Calculated properties

Q: What does r²SCAN+U give for Fe3O10Te3Cl (P21/c, no. 14)?
A: The mass density is 5.03 g/cm³ and the energy above the lowest-energy combination of other phases is 1 meV per atom.

Task: estimate the DFT-r2SCAN result for SnCsAsF6 (R3m, no. 160).
Answer: mass density 3.43 g/cm³, energy above the lowest-energy combination of other phases 108 meV per atom and cohesive energy 3.83 eV per atom

Q: What does DFT-PBEsol give for zinc-blende ZnS (F-43m, no. 216)?
A: The electron band mass is 0.17 m₀.
As measured, ZnS (F-43m) has an electron mass of 0.34 m_e (zincblende, average mass at zone centre).

Task: estimate the PBE+D3 result for In2BP3 (I-4m2, no. 119).
Answer: θ_D^el 357.9 K

Task: estimate the MACE-MPA-0 (machine-learned potential) result for PbCd3 (Pm-3m, no. 221).
Answer: volume per atom 25.6 A^3/atom

Q: What does DFT-r2SCAN give for KO3Br (R3m, no. 160)?
A: The volume per atom is 16.8 A^3/atom.
As measured, it has a volume of 16.95 Å³/atom (diffraction).

Q: What does DFT-HSE06 give for AgC5N6H3 (P21/c)?
A: The computed bandgap is 2.63 eV.

Task: estimate the PBE+D3(BJ) result for a two-dimensional crystal of HgPbSeTe (P63mc, no. 186) (1 layer).
Answer: cleavage energy 0.33 J/m2

Q: What does DFT-PBE give for LaCa4Sb4 (P6322, no. 182)?
A: The mass density is 4.65 g/cm³, the energy above the lowest-energy combination of other phases is 121 meV per atom, the cohesive energy is 3.45 eV per atom and the Fermi-level density of states is 0.51 per eV per atom.

Task: estimate the DFT-PBE result for Zn5HgSe2Te4 (P3m1) (remark: doubtful).
Answer: shear modulus (VRH average) 18.16 GPa, Hill Young's modulus E_H 47.90 GPa, elastic modulus C11 66.48 GPa, elastic modulus C12 36.76 GPa, elastic modulus C13 25.18 GPa and elastic modulus C33 89.68 GPa

Q: What does PET-OMAD-S (machine-learned potential) give for zinc oxide (ZnO) (F-43m, no. 216) (+1.5% biaxial strain in the (111) plane)?
A: The strain-induced change in total energy is 3.902 meV per atom and the direction-averaged in-plane stress σ_ip (positive for tension) is 3.474 GPa.

Task: estimate the DFT-PBEsol result for B2PN (Cm, no. 8).
Answer: heat of formation -0.39 eV per atom

Q: What does DFT-r2SCAN give for BiIn3Ir2Gd3 (P-6, no. 174)?
A: The net magnetic moment μ is 2.41 μB/atom.

Q: What does DFT-r2SCAN give for NiPt4InP (P4/mmm)?
A: The heat of formation is -0.45 eV per atom.

Q: What does DFT-PBEsol give for ZrNb2CN2 (I4/mmm)?
A: The lowest zone-center optical phonon frequency (negative if imaginary) is 135.9 cm⁻¹.

Q: What does DFT-r2SCAN give for YCsSe2 (P63/mmc, no. 194)?
A: The mass density is 4.84 g/cm³, the energy above the lowest-energy combination of other phases is -80 meV per atom and the cohesive energy is 4.49 eV per atom.